CdCa4As (P4/mmm) by BEEF-vdW (remark: without LO-TO splitting) → ω_max(Γ) 181 cm⁻¹
ordered Cd0.5Hg0.25Zn0.25S (R3m), +1% uniaxial strain along [1-100] by PBEsol (remark: without LO-TO splitting) → ω_max(Γ) 320 cm⁻¹
Ga2Ti6O (P-3m1) by HISS (remark: without LO-TO splitting) → ω_max(Γ) 498 cm⁻¹
CdBaSe2O6 (R-3), on the lattice of BaSrSe2O6 by SevenNet-0+D3(BJ) (machine-learned potential) (remark: without LO-TO splitting) → ω_max(Γ) 749 cm⁻¹
MgIn2ZrN4 (Pmm2) by PBEsol (remark: without LO-TO splitting) → ω_max(Γ) 644 cm⁻¹
InRh3Ca2 (R-3m) by r2SCAN (remark: without LO-TO splitting) → ω_max(Γ) 258 cm⁻¹
ordered RbAgSe0.5Te0.5 (P-6m2) by PET-MAD-S 1.6 (machine-learned potential) (remark: without LO-TO splitting) → ω_max(Γ) 156 cm⁻¹
NbOClBr2 (C2), -2.4% uniaxial strain along [100] by rVV10 (remark: without LO-TO splitting) → ω_max(Γ) 602 cm⁻¹
Zr2HfBa3As6 (C2/m) by SevenNet-0 (machine-learned potential) (remark: without LO-TO splitting) → ω_max(Γ) 174 cm⁻¹
IrBa2O4 (I4/mmm), -1.5% uniaxial strain along [110] by r2SCAN (remark: without LO-TO splitting) → ω_max(Γ) 575 cm⁻¹
NiAs-type aluminum phosphide (P63/mmc), at 2 GPa by r2SCAN (remark: without LO-TO splitting) → ω_max(Γ) 467 cm⁻¹
MnNd4OSe6 (P63mc) by r2SCAN (remark: without LO-TO splitting) → ω_max(Γ) 385 cm⁻¹
ZnAuMg6 (I4/mmm) by PET-OMat-S (machine-learned potential) (remark: without LO-TO splitting) → ω_max(Γ) 235 cm⁻¹
NiPSe (P3m1), on the lattice of NiPTe by rVV10 (remark: without LO-TO splitting) → ω_max(Γ) 267 cm⁻¹
AlBiSe (P21/m) by LDA (remark: without LO-TO splitting) → ω_max(Γ) 388 cm⁻¹
ordered Cd0.5Zn0.5SnAs2 (I-4), at 4.5 GPa by PBEsol (remark: without LO-TO splitting) → ω_max(Γ) 255 cm⁻¹
Zn5FeZr6 (Immm) by PBEsol (remark: without LO-TO splitting) → ω_max(Γ) 245 cm⁻¹
gamma-copper(I) bromide (F-43m) by HSE06+D3 (remark: without LO-TO splitting) → ω_max(Γ) 149 cm⁻¹ [experimental value: highest zone-centre phonon 138 cm⁻¹ (single crystal, 80 K, Raman)]
Ge5F12 (P21/c) by r2SCAN+rVV10 (remark: without LO-TO splitting) → ω_max(Γ) 679 cm⁻¹
Pt4In3Ga (I4/mmm) by PBEsol (remark: without LO-TO splitting) → ω_max(Γ) 186 cm⁻¹
ScCuS2 (P3m1) by r2SCAN (remark: without LO-TO splitting) → ω_max(Γ) 371 cm⁻¹
scheelite-type ScVO4 (I41/a), -0.75% biaxial strain in the (001) plane by r2SCAN+D3(BJ) (remark: without LO-TO splitting) → ω_max(Γ) 853 cm⁻¹ [experimental value: unstrained ScVO4 (I41/a): highest zone-centre phonon 826.1 cm⁻¹ (powder, Raman)]
Sc2GeSe (R-3m), +1.12% shear strain between [0001] and [1-100] by HSE06 (remark: without LO-TO splitting) → ω_max(Γ) 265 cm⁻¹
manganese ferrocyanide (P-31m) by r2SCAN (remark: without LO-TO splitting) → ω_max(Γ) 2142 cm⁻¹